Simulation summary

Pu-Co compound Pu2Co in P-62m | SOGGA | calculated Eg 0.00 eV
Ti3W(PO4)6 in R3 | r2SCAN shifted to the HSE06 gap | lowest photon energy with direct absorption coefficient α_dir ≥ 1 μm⁻¹ 3.99 eV | calculated absorption threshold measured from the band-gap energy 0.04 eV | lowest photon energy with direct absorption coefficient α_dir ≥ 10 μm⁻¹ 4.33 eV | α_dir(589 nm) 0.00 per μm | ideal solar cell efficiency for a 0.5 μm thick absorber with direct absorption only 0.0 %
AlRuIrO6 (aluminum ruthenium iridium oxide) in P-31c | r²SCAN | bulk modulus K 252 GPa
La2MgCo5B2 (lanthanum magnesium cobalt boride) in P4/mbm | r²SCAN | resistivity × MFP, worst axis 45.3 ×10⁻¹⁶ Ω m² | spin polarization of the current 46 %
Nb-Ru-Co-Al compound NbRuCoAl in Pmmm | HSEsol | calculated Eg 0.00 eV
Pb2NpCl8 in C2/m | r2SCAN+rVV10 | μ_Np 2.83 Bohr magnetons
Ba-Ag-Ga compound BaAg2Ga6 in Immm | r²SCAN | resistivity × MFP, worst axis 23.4 ×10⁻¹⁶ Ω m²
beta-indium(II) selenide | HSE06 | calculated direct band gap 1.20 eV | bandgap calculated with spin–orbit coupling (SOC) 1.17 eV; vs measured: band gap = 1.28 eV, band gap = 1.27 eV (300 K, optical absorption)
Zr-Co-In compound ZrCoIn in P-62m | r²SCAN | E_form -0.30 eV per atom
Ba3HfSnO7 in I4mm | PBEsol | electron effective mass m* 0.53 m0
rutile GeO2 in P42/mnm, Ga on Ge's site next to a vacancy of O | r²SCAN | (+/-) transition level above the valence band 2.00 eV
AgBr2Cl6 in C2/c | r2SCAN+rVV10 shifted to the HSE06 gap | calculated absorption threshold measured from the band-gap energy 0.05 eV | lowest photon energy with direct absorption coefficient α_dir ≥ 10 μm⁻¹ 1.47 eV | α_dir(589 nm) 4.4 per μm | ideal solar cell efficiency for a 0.5 μm thick absorber with direct absorption only 29.4 %